ZnPb₃SeTe₃ (Amm2) was studied in GFN1-xTB (tight binding) (remark: doubtful: it relaxed to a cell whose proportions differ from the given one's by over 8%), where its shear modulus (Hill average) equals 25.86 GPa, its Young's modulus (Hill average) equals 67.15 GPa, its Poisson's ratio (Hill average) equals 0.298, its longitudinal speed of sound in a polycrystal equals 3.289 km/s, its transverse speed of sound in a polycrystal equals 1.764 km/s and its elastic Debye temperature equals 191.6 K.

InGaMgO4 (R3m) was studied in PET-MAD-S 1.6 (machine-learned potential), where its lowest optical phonon at the zone centre (negative if imaginary) equals 103.7 cm⁻¹.

Within r²SCAN, LaIr2Si2N (I4/mmm) is found to have a states at the Fermi level per eV per atom of its element (La 5d) of 0.57, a states at the Fermi level per eV per atom of its element (La 4f) of 0.16, a states at the Fermi level per eV per atom of its element (Ir 5d) of 0.25, a states at the Fermi level per eV per atom of its element (Si 3p) of 0.16 and a states at the Fermi level per eV per atom of its element (N 2p) of 0.096.

AuBa₂Se (Pmmn) was studied in PET-OMat-S (machine-learned potential), where its volume equals 38 Å³/atom.

Within HSE06 with spin–orbit coupling, InBiS₂ (C2/c) is found to have a undoped conductivity over relaxation time (best conducting, 300 K) of 390 ×10¹⁸ per Ω m s, a undoped conductivity over relaxation time (best conducting, 600 K) of 390 ×10¹⁸ per Ω m s, a undoped conductivity over relaxation time (best conducting, 900 K) of 390 ×10¹⁸ per Ω m s, a undoped conductivity over relaxation time (second, 300 K) of 370 ×10¹⁸ per Ω m s, a undoped conductivity over relaxation time (second, 600 K) of 370 ×10¹⁸ per Ω m s and a undoped conductivity over relaxation time (second, 900 K) of 370 ×10¹⁸ per Ω m s.

Within rev-vdW-DF2, InAlGa₂TeSeS₂ (Cm) is found to have a hole mass (harmonic mean over directions) of 0.336 m_e and an energy of mixing from Ga2AlInSe2S2 and Ga2AlInTe2S2 in the P3m1 structure of 1.845 meV/atom.

Within r²SCAN, NiTcLaSi₂ (I-4m2) is found to have an electrons per atom (filled shells, La 5d) of 2.2, a band centre from the Fermi level (filled shells, La 5d) of -2.85 eV, an electrons per atom (filled shells, La 4f) of 0.2, a band centre from the Fermi level (filled shells, La 4f) of -2.03 eV, an electrons per atom (filled shells, Tc 4d) of 6.4 and a band centre from the Fermi level (filled shells, Tc 4d) of -2.31 eV.

Within r2SCANh, montroydite (mercury oxide) is found to have a calculated band gap of 2.4 eV. As measured, HgO (Pnma) has a band gap of 1.9 eV (powder).

Within r2SCAN+rVV10, PdCoO₂(01-12) on sodium chloride (110), coincidence cell 3 is found to have a shortest distance across of 2.36 Å and an interface dipole of 0.901 eV.

The (10-10) surface plane of VNbBaO₆ (P3) (top layer a half-occupied layer of BaO₂, then Nb, from the bulk band edges) was studied in HSE06, where its surface ionization energy equals 7.5 eV.

Ga₄AuCu₃La₂ (P-4m2) was studied in r²SCAN, where its states at the Fermi level equals 0.60 per eV per atom.

Within HSE06, a tantalum-on-hafnium substitution (Ta_{Hf}) in non-crystalline aluminum-hafnium-oxygen (25 at.% Al, 12.5 at.% Hf and 62.5 at.% O) (remark: this method failed its lab check; a learned potential made the glass) is found to have a standard deviation over sites of the transition level above valence band (+1/0) of 0.18 eV and a standard deviation over sites of the transition level above valence band (0/-1) of 0.37 eV.

TiSi5O12 (C2) was studied in r²SCAN, where its energy of formation equals -3.0 eV/atom.

Within a learned potential, non-crystalline Al₀.₇₁Si₀.₂₄Y₀.₀₅O₁.₆₂ is found to have a density of 2.879 g/cm³, a number density of 80.738 atoms/nm³ and a mean coordination of the cations of 4.420.

Fm-3m LaS(100) on R-3m Bi2Se3(0001) was studied in r2SCAN+rVV10, where its shortest distance across equals 2.93 Å and its interface dipole equals -2.73 eV.

Within r2SCAN with HSE06 band edges, a bismuth/indium arsenide (001) stack (remark: this method failed a lab check: a barrier's change between two contacts on one III–V crystal; this method failed a lab check: a barrier's change between two nitrides or other such compounds on Si or Ge) is found to have an electron barrier of -0.193 eV and a hole barrier of 0.442 eV.